Computed values

formula; symmetry; system; method; remark; result; observed
AuTeO4; No. 14; -; r²SCAN; -; bulk resistivity times mean free path along the axis where the product is largest 317 ×10⁻¹⁶ Ω m²; -
monoclinic B2S3; P21/c; -; vdW-DF-cx; -; cell volume per atom 19.4 A^3/atom; volume = 20.04 Å³/atom (diffraction)
tungsten sulfoselenide; No. 164; -; r2SCAN+rVV10; -; bulk modulus B 56 GPa; -
Rb2Ag2US4; C2/m; -; r2SCAN+rVV10; -; "me* at 6° from a 2.0 mₑ; electron effective mass along [010] 2.9 mₑ; electron effective mass along a direction 6° from the reciprocal axis c* 9.4 mₑ"; -
Ba3GaSe4Cl; No. 62; -; r2SCAN+rVV10; -; cell volume per atom 30.4 A^3/atom; volume = 30.33 Å³/atom (153 K, diffraction)
amorphous FeCoB (atomic ratio Fe:Co:B = 66:22:12); -; -; r²SCAN; "a learned potential made the glass; some cells are partly ordered; this method failed its lab check"; κL(300 K) 0.97 W m-1 K-1; -
V3Ni12Al; No. 187; -; r²SCAN; -; bulk modulus B 228 GPa; -
YMg4Pd2; No. 136; -; r²SCAN; -; cell volume per atom 20.7 A^3/atom; -
Cu3InAlBi3; No. 2; -; r2SCAN+rVV10; -; "crystallographic density Dx 8.76 g/cm3; ΔE vs. competing phases 37 meV atom⁻¹; cohesive energy (E_coh) 3.38 eV/atom; DOS at the Fermi level 0.27 per eV per atom"; -
TaW5; No. 12; -; r²SCAN; -; "volume-specific absorption cross-section σ_abs/V of a small sphere in H₂O (400–700 nm) 11 μm²/μm³; volume-specific absorption cross-section σ_abs/V of a small sphere in H₂O (700–1350 nm) 4.5 μm²/μm³"; -
Ca2Zn2As3; No. 12; -; HSE06 with spin–orbit coupling; -; "600 K conductivity-to-relaxation-time ratio (undoped) 0.0033 ×10¹⁸ per Ω m s; 900 K conductivity-to-relaxation-time ratio (undoped) 0.074 ×10¹⁸ per Ω m s"; -
hexagonal yttrium disilicide; -; uniaxial [1-100] strain of +3.6%; LDA; without LO-TO splitting; highest phonon wavenumber at q = 0 (without LO–TO splitting) 450 1/cm; -
Ta2NiRh5; No. 55; -; r²SCAN; -; cell volume per atom 14.1 A^3/atom; -
Pb(OH)Cl; C2/m; H vacancy, in the growth that favours it most; r2SCAN+rVV10 with HSE06 band edges; further charges may be stable; formation energy with the Fermi level at midgap 0.31 eV; -
RbBa2BiO5; No. 71; -; HSE06; -; "cell parameter a 4.294 Å; b-axis length 6.558 Å; cell length c 12.09 Å; crystallographic density Dx 6.331 g/cm3; average nearest-neighbor distance 2.337 Å; average distance from Rb to its 10 nearest neighbors 3.249 Å"; -
Ra2CdWO6; No. 225; -; r²SCAN; -; "conduction-band density-of-states effective mass 3.8 mₑ; conduction band effective density of states Nc at room temperature 1.8e+20 cm^-3; energy separation between the two lowest conduction bands 0.56 eV; valence-band hole effective mass 1.0 mₑ; hole density-of-states effective mass 8.7 mₑ; effective valence band density of states (300 K) 6.4e+20 cm^-3"; -